{"compound": "LiAlSi2O6·H2O", "space_group": "P1", "method": "HSE06", "electronic permittivity": 2.26, "refractive index": 1.50, "birefringence": 0.016, "reflectance below the gap": 0.040, "electronic polarisability [Å³ per formula unit]": 10.4, "observed": "LiAlSi2O6(H2O) (bikitaite, P21/m): refractive index = 1.51 (at 589 nm, least principal value)"}
{"compound": "powellite (calcium molybdenum oxide)", "method": "HSE06", "theoretical least direct gap [eV]": 4.87, "observed": "band gap = 4.76 eV (single crystal, optical absorption edge)"}
{"compound": "intermetallic Sr3Cu11", "space_group": "Immm", "method": "r2SCAN", "electrons per atom (filled shells, Cu 3d)": 9.8, "band centre from the Fermi level (filled shells, Cu 3d) [eV]": -3.00}
{"compound": "I4/mmm WSi2(110) on Fm-3m Be2C(111)", "method": "r2SCAN+rVV10 with HSE06 band edges", "remark": "this method failed a lab check: a barrier's change between two metals on one substrate", "electron barrier [eV]": 1.25, "hole barrier [eV]": 0.66}
{"compound": "hafnium zirconium gallium antimonide Hf4Zr6Ga3Sb3", "space_group": "P-62m", "method": "PBEsol", "energy of formation [eV per atom]": -0.64}
{"compound": "calcium magnesium cadmium oxide CaMg2CdO4", "space_group": "Cmmm", "method": "WC", "mean electron mass [electron masses]": 0.29}
{"compound": "Co(O2)F2", "space_group": "P2/c", "method": "r2SCAN+U+rVV10", "field gradient Vzz (Co) [×10²¹ V/m²]": 9.45, "quadrupole coupling size (Co) [MHz]": 95.9, "highest NQR line (Co) [MHz]": 20.6, "field gradient Vzz (O) [×10²¹ V/m²]": 14.3, "field gradient's asymmetry (O)": 0.01}
{"compound": "molybdenum iron antimonide MoFeSb", "space_group": "F-43m", "method": "r2SCAN", "magnetisation [T]": 0.22, "spin polarisation at Fermi level [%]": 85}
{"compound": "ZnCuTeF", "space_group": "P4/nmm", "method": "PET-MAD-S 1.6 (machine-learned potential)", "lowest optical phonon at the zone centre (negative if imaginary) [cm⁻¹]": -43.53}
{"compound": "strontium copper rhenium nitride Sr2CuReN4", "space_group": "P21/m", "method": "r2SCAN shifted to the HSE06 gap", "theoretical onset above band gap [eV]": 0.24, "onset of direct absorption at 10 per μm [eV]": 2.95, "direct absorption at 589 nm [per μm]": 1.7, "efficiency of an ideal solar cell 0.5 μm thick by direct absorption [%]": 17.9}
{"compound": "intermetallic Hf2PdNi3Al2", "space_group": "P3m1", "system": "neutral native palladium interstitial (Pd_i), 32-atom supercell", "method": "HSE06", "density of states within about 0.4 eV of the Fermi level [states/eV per atom]": 0.397}
{"compound": "NdThCo4", "space_group": "Pmmm", "method": "r2SCAN", "bulk modulus [GPa]": 105}
{"compound": "R-3m CdCN2(01-12) on Pm-3m BaSnO3(110)", "method": "r2SCAN+rVV10 with HSE06 band edges", "valence offset (film less substrate) [eV]": 1.76, "conduction offset (film less substrate) [eV]": 2.77}
{"compound": "Ta2PdSe2S4", "space_group": "C2/m", "system": "negative charge carriers (e⁻)", "method": "r2SCAN+SOC", "remark": "The undoped crystal's own electrons and holes change the coefficient by 10 μV/K or more up to 10²¹ per cm³ at 300 K, up to 10²¹ at 600 K and up to 10²¹ at 900 K, and the second set's often at heavier doping and lower temperature too. Those values hang on the overlap, and on giving electrons and holes the same relaxation time. r2SCAN can close a real gap. HSE06 gives these bands no gap", "highest power factor over relaxation time (300 K) [×10¹⁰ W/(m K² s)]": 2.7, "highest power factor over relaxation time (600 K) [×10¹⁰ W/(m K² s)]": 3.4, "highest power factor over relaxation time (900 K) [×10¹⁰ W/(m K² s)]": 3.5}
{"compound": "intermetallic MoIr3", "space_group": "P63/mmc", "method": "PBEsol", "lowest optical phonon at the zone centre (negative if imaginary) [cm⁻¹]": 105.0}
{"compound": "lithium yttrium rhodium oxide Li2YRhO4", "space_group": "P2/m", "method": "M06-HF", "theoretical band gap [eV]": 11.47}
{"compound": "Rb5NaO2Se", "space_group": "P4/mmm", "method": "r2SCAN+rVV10", "energy of formation [eV per atom]": -1.17}
{"compound": "Li2MoSiN4", "space_group": "I-4", "method": "r2SCAN", "mean electron mass [electron masses]": 1.00}
{"compound": "hexagonal NdGa2(10-11) with a hexagonal LaGa2(10-11) overlayer", "method": "r2SCAN+rVV10", "work of separation [J/m²]": 2.42, "shortest distance across [Å]": 2.45, "contact potential [eV]": -0.249}
{"compound": "rhombohedral LaCuO3(11-20) with a hexagonal Ti(0001) overlayer", "method": "r2SCAN+rVV10", "work of separation [J/m²]": 7.58, "shortest distance across [Å]": 1.92, "contact potential [eV]": -1.37}
{"compound": "C16H14N2O10", "space_group": "P-1", "method": "r2SCAN+rVV10", "mean Bader charge (C) [e]": 0.47, "mean Bader charge (H) [e]": 0.41, "mean Bader charge (O) [e]": -1.24, "mean Bader charge (N) [e]": -0.50}
{"compound": "LaGa0.5In0.5O3/LaGaO3 on SrTiO3(001)", "method": "a dielectric-dependent hybrid+SOC", "hole barrier from the first layer into the second [eV]": 0.077, "theoretical first layer's gap [eV]": 5.512, "theoretical second layer's gap [eV]": 5.777}
{"compound": "intermetallic Fe2Mn", "space_group": "C2/m", "system": "+3% strain applied along the [010] axis", "method": "HSE03", "theoretical band gap [eV]": 0.00}
{"compound": "lanthanum zinc aluminum silicide La2Zn4AlSi3", "space_group": "P-4m2", "method": "r2SCAN", "shear modulus [GPa]": 46.7, "Young's modulus [GPa]": 118, "Poisson ratio": 0.27, "density [g/cm³]": 5.73, "hydrostatic bulk modulus [GPa]": 84.8, "universal anisotropy index": 0.32}